{"compound": "AlMo₃N₅", "space_group": "Pmn2₁", "method": "r2SCAN", "density [g/cm³]": 6.99, "energy above competing phases [meV/atom]": 44, "cohesive energy [eV/atom]": 5.69, "states at Fermi level [per eV per atom]": 0.14}
{"compound": "ordered GeTe₀.₅Se₀.₅", "space_group": "R3m", "system": "temperature: 900, bands: hse06, carriers: electrons, doping: 19", "method": "AMSET without the carriers' screening of phonons (r2SCAN's bands fitted to HSE06's, with spin-orbit coupling)", "share of polar phonons in the pure crystal's scattering of electrons at 900 K [%]": 71, "rate at which polar phonons scatter electrons in the pure crystal at 900 K [per ps]": 55.1, "Seebeck coefficient with 10¹⁹ electrons per cm³ at 900 K by AMSET [μV/K]": -353}
{"compound": "CsCu₂CoBr₈", "space_group": "P1̄", "method": "r2SCAN+U+rVV10", "net moment [μB per atom]": 0.01}
{"compound": "HfGe₂ (010)/CdF₂ (111) stack, lattice match 3", "method": "r2SCAN+rVV10", "remark": "this method failed a lab check: work of separation", "work of separation [J/m²]": 1.60}
{"compound": "GaCrSnO₆", "space_group": "P4₂nm", "system": "(101) slab, O-terminated, with GaO beneath, from the bulk band edges", "method": "HSE06", "surface electron affinity [eV]": 6.23}
{"compound": "TiMnRhGe", "space_group": "F4̄3m", "system": "biaxially strained by +1.6% in the (001) plane", "method": "HSE06", "lowest optical phonon at the zone centre (negative if imaginary) [cm⁻¹]": 208.3}
{"compound": "Ti₂SnS₄", "space_group": "C2/m", "method": "r2SCAN", "mean Bader charge (Ti) [e]": 1.76, "mean Bader charge (Sn) [e]": 0.95, "mean Bader charge (S) [e]": -1.12}
{"compound": "Cs₂Cr₄O₁₃", "space_group": "P2₁/c", "method": "r2SCAN shifted to the HSE06 gap", "refractive index at long wavelengths": 1.94, "electronic permittivity": 3.76, "refractive index at 589 nm": 2.02, "birefringence at long wavelengths": 0.045, "birefringence at 589 nm": 0.048, "Abbe number": 16}
{"compound": "Ca3Pt2Ga3", "space_group": "Cmcm", "method": "r2SCAN", "states at the Fermi level [per eV per atom]": 0.55}
{"compound": "YScIn₂N₄", "space_group": "P2/m", "system": "biaxially strained by +1.2% in the (001) plane", "method": "PBEsol", "energy relative to the unstrained cell [meV/atom]": 4.139, "mean in-plane stress, positive in tension [GPa]": 4.548}
{"compound": "NbRhSn", "space_group": "F-43m", "method": "PET-MAD-S 1.6+D3(BJ) (machine-learned potential)", "remark": "without LO-TO splitting", "top optical phonon [cm⁻¹]": 226}
{"compound": "SrGeCl6", "space_group": "Fm-3m", "method": "PBEsol", "Poisson's ratio (Hill average)": 0.354}
{"compound": "BaCaLa₂Ir", "space_group": "P4/mmm", "method": "r2SCAN", "volume [Å³ per atom]": 38.6}
{"compound": "Ni₃Pa₂O₈", "space_group": "C2/m", "method": "r2SCAN+U", "net moment [μB per atom]": 0.00}
{"compound": "alpha-quartz-type GaAsO₄", "method": "B3LYP", "bulk modulus [GPa]": 34}
{"compound": "hanawaltite (Hg₇O₃Cl₂)", "system": "biaxially strained by -2% in the (001) plane", "method": "r2SCAN", "volume [Å³ per atom]": 22.7, "lab value": "unstrained Hg7O3Cl2 (Pbcm): volume = 22.09 Å³/atom (diffraction)"}
{"compound": "AlB2-type ThNi₂", "method": "r2SCAN", "interband ε2 (3 eV)": 15, "interband ε2 (5 eV)": 7.2}
{"compound": "Ca₂FeReO₆", "space_group": "P2₁/c", "method": "PBEsol+U", "highest polar longitudinal frequency [cm-1]": 678}
{"compound": "Ca₆Ag₂S", "space_group": "P2₁/c", "method": "r2SCAN", "nearest neighbours (Ca–S) [Å]": 2.76, "nearest neighbours (Ca–Ag) [Å]": 3.08}
{"compound": "Fe9Al2In", "space_group": "P-3m1", "method": "MACE-MPA-0 (machine-learned potential)", "shear modulus (Hill average) [GPa]": 40.61, "Young's modulus (Hill average) [GPa]": 111.1, "elastic constant C11 [GPa]": 250.9, "elastic constant C12 [GPa]": 102.0, "elastic constant C13 [GPa]": 70.13, "elastic constant C33 [GPa]": 276.9}
{"compound": "Tl3RuBr2F6", "space_group": "C2/m", "method": "r2SCAN", "sizes of spin moments (with spin-orbit coupling, Ru) [μB]": 1.56}
{"compound": "BaMg₆", "space_group": "Pnma", "method": "r2SCAN", "energy of formation [eV per atom]": -0.05}
{"compound": "YRh₄Zn₃", "space_group": "P4/mmm", "method": "r2SCAN", "field gradient Vzz (Y) [×10²¹ V/m²]": 0.46, "field gradient's asymmetry (Y)": 0.00, "field gradient Vzz (Rh) [×10²¹ V/m²]": -2.40, "field gradient's asymmetry (Rh)": 0.56}
{"compound": "C₁₂H₁₂CrO₆", "space_group": "R3", "method": "rVV10", "calculated band gap [eV]": 3.11}